the BeAlSiO5H(001) surface (No. 14) (top layer H, then O, from the bulk band edges) was studied in hybrid DFT (HSE06), where its surface ionization energy equals 8.9 eV.
Within DFT (r2SCAN), the (110) surface of HfTiFeIr (F-43m) (8.8 Å film) (remark: doubtful) is found to have a calculated E_g of 0.0 eV.
a TaP (101)/AlTi4N3 (0001) stack was studied in r2SCAN+rVV10, where its work of interfacial separation equals 4.47 J/m^2, its minimum distance across the interface d_min equals 2.29 Å and its CPD equals -0.18 eV.
Within r2SCAN+rVV10, V3Se4S2 (No. 187) is found to have a D(E_F) of 0.071 per eV per atom.
Within DFT (PBEsol), AuKH2 (No. 166) is found to have a min. optical phonon freq. at Γ (imag. as negative) of 87.74 cm^-1, a mean electronic dielectric constant ε_∞ of 3.278, a static refractive index n(0) averaged over directions of 1.810 and a Δn (n_e − n_o) of 0.045.
Within DFT (r2SCAN), BeZr6Ge2 (No. 189) (partner: sapphire(0001)) is found to have a W_adh with a sapphire (0001) substrate from r²SCAN of 1.85 J/m^2 and a W_ad/W_coh on α-Al2O3(0001) (r2SCAN) of 0.52.
a BeSe (111)A/hexagonal Si3N4 (0001) stack was studied in r2SCAN+rVV10, where its work of interfacial separation equals 2.40 J/m^2, its minimum distance across the interface d_min equals 1.61 Å and its interface dipole Δ equals -1.22 eV.
Within r2SCAN+rVV10, C12H8CuN5S2 (P-1) is found to have a ΔH_f of 0.1 eV atom⁻¹.
VSc17B36 (No. 166) was studied in DFT (r2SCAN), where its K_0 equals 198 GPa.
Electron carriers in Sr3Si2As4 (No. 15) was studied in r2SCAN with spin–orbit coupling, where its thermoelectric power at 600 K and a carrier density of 1e+18 cm⁻³ equals -556 μV K⁻¹, its thermoelectric power at 600 K and a carrier density of 1e+19 cm⁻³ equals -361 μV K⁻¹, its thermoelectric power at 600 K and a carrier density of 1e+20 cm⁻³ equals -188 μV K⁻¹ and its thermoelectric power at 600 K and a carrier density of 1e+21 cm⁻³ equals -63 μV K⁻¹.
Cd3ZnSTe3 (No. 8) was studied in DFT (PBEsol) (remark: doubtful), where its mean electronic dielectric constant ε_∞ equals 8.601 and its static refractive index n(0) averaged over directions equals 2.933.
Within DFT (r2SCAN), Zn2Y2Ca (No. 127) is found to have a shortest Zn–Zn distance of 2.98 Å, a shortest Y–Zn bond length of 3.09 Å and a shortest Ca–Zn bond length of 3.24 Å.
Sn2Pd3Sc2 (No. 160) was studied in DFT (r2SCAN), where its mean interband ε″ (800–2500 nm) equals 19.
Ru (Fmm2) was studied in DFT (r2SCAN), where its bare plasma frequency ω_pl equals 7.85 eV, its √⟨v_F²⟩ equals 6.61 ×10⁵ m/s, its figure of merit ρ_0λ equals 5.55 ×10⁻¹⁶ Ω m², its minimum plasma frequency equals 5.39 eV, its maximum plasma frequency equals 9.03 eV and its resistivity–mean free path product along the best axis equals 4.08 ×10⁻¹⁶ Ω m². Experiment gives Ru (P63/mmc) a product of resistivity and mean free path of 5.06 10⁻¹⁶ Ω m² (film, by Fuchs' model, Fuchs-Sondheimer fit of resistivity against thickness).
Within DFT (PBEsol), Al2PdPt (No. 225) is found to have a min. optical phonon freq. at Γ (imag. as negative) of 104.5 cm^-1 and an electron mean free path (EMFP) at room temperature of 11.25 nm.
Within hybrid DFT (HSE06), HgCu2GeS3Se (No. 8) is found to have a calculated E_g of 1.0 eV.
Within SevenNet-l3i5 (machine-learned potential), NiPtAgCuAl4 (Pmm2) (remark: without LO-TO splitting) is found to have a highest phonon wavenumber at q = 0 (without LO–TO splitting) of 335 cm^-1.
Within hybrid DFT (HSE06), Ba7Nb(BO3)6 (R-3) is found to have a calculated minimum direct energy gap of 2.19 eV.
Gd(SO4)(OH) (P21/c) (at 300 K) was studied in DFT (r2SCAN), where its median phonon group velocity (heat-carrying modes) equals 2.8 km/s and its median τ_ph (heat carriers) equals 4.9 ps.
Within HSE06 with spin–orbit coupling, electrons in In2O3 (Pbcn) is found to have a thermoelectric power at room temperature and a carrier density of 1e+18 cm⁻³ of -286 μV K⁻¹, a thermoelectric power at room temperature and a carrier density of 1e+19 cm⁻³ of -115 μV K⁻¹ and a thermoelectric power at room temperature and a carrier density of 1e+20 cm⁻³ of -29 μV K⁻¹.
Within DFT (r2SCAN), the C14 Co2Ta(10-11) surface (No. 194) (top layer a half layer of Co, then 2 Co) is found to have a direction-averaged surface stress (tensile positive) of 2.8 N/m.
Within hybrid DFT (HSE06), O_As–N_As in zinc blende GaAs (remark: the host may rearrange around N_As–O_As(-1)) is found to have a transition level (+/-) above E_v of 0.89 eV and a transition level (+/-) below E_c of 0.46 eV.
Within r2SCAN+rVV10, Zn2CuNaCl6 (No. 15) is found to have a m_h at 20° to [001] of 13 m_e and a hole effective mass along a direction 8° from [101] of 35 m_e.
Within WC, V2Sr2O7 (No. 63) (at the lattice parameters of Sr2Ta2O7) is found to have a calculated direct band gap of 1.180 eV. In the lab, unstrained V2Sr2O7 (P-1) shows a band gap of 2.97 eV (powder, UV-visible absorption edge).
Mg6ScY (No. 123) was studied in DFT (r2SCAN), where its elastic constant C11 equals 99.4 GPa, its elastic constant C12 equals -0.7 GPa, its elastic constant C13 equals 34.1 GPa, its elastic constant C33 equals 63.0 GPa, its elastic constant C44 equals 49.8 GPa and its elastic constant C66 equals 15.2 GPa.
BeCdO2 (No. 129) was studied in DFT (r2SCAN), where its net magnetic moment μ equals 0.0 μ_B/atom.
ScZrP (P-62m) was studied in DFT (r2SCAN), where its reflection dip wavelength λ_dip equals 420 nm and its reflectance at the dip equals 36 %.
KBa4Be4V2O18B4ICl2 (No. 102) was studied in DFT (PBEsol), where its net magnetic moment μ equals 0.0 μ_B/atom.
Within DFT (r2SCAN), Sn2Sc4N (No. 139) is found to have an elastic constant C11 of 177 GPa, an elastic constant C12 of 41.8 GPa, an elastic constant C13 of 47.6 GPa, an elastic constant C33 of 173 GPa, an elastic constant C44 of 27.8 GPa and an elastic constant C66 of 72.4 GPa.
Within DFT (r2SCAN), a neutral B vacancy in Al2B24C (Pnn2) (site 4c at 0.08 0.33 0.66, B-rich) (remark: Another defect let the crystal relax to a form that is 3 meV per atom lower, so the crystal may be unstable, though in a metal so small a gain may come from the sampling of k-points) is found to have a formation energy before relaxation of 0.03 eV.
A dilute Sn solute in L12 Cu3Ag (Pm-3m) was studied in DFT (r2SCAN) (remark: it replaces Ag), where its solution energy at the solubility limit equals -0.04 eV and its solute relaxation volume equals 4.3 Å³ per solute atom.
Within DFT (r2SCAN), CaFeHf2N4 (Cmcm) is found to have an unsigned on-site spin magnetic moment (Fe, w/ SOC) of 2.71 μB.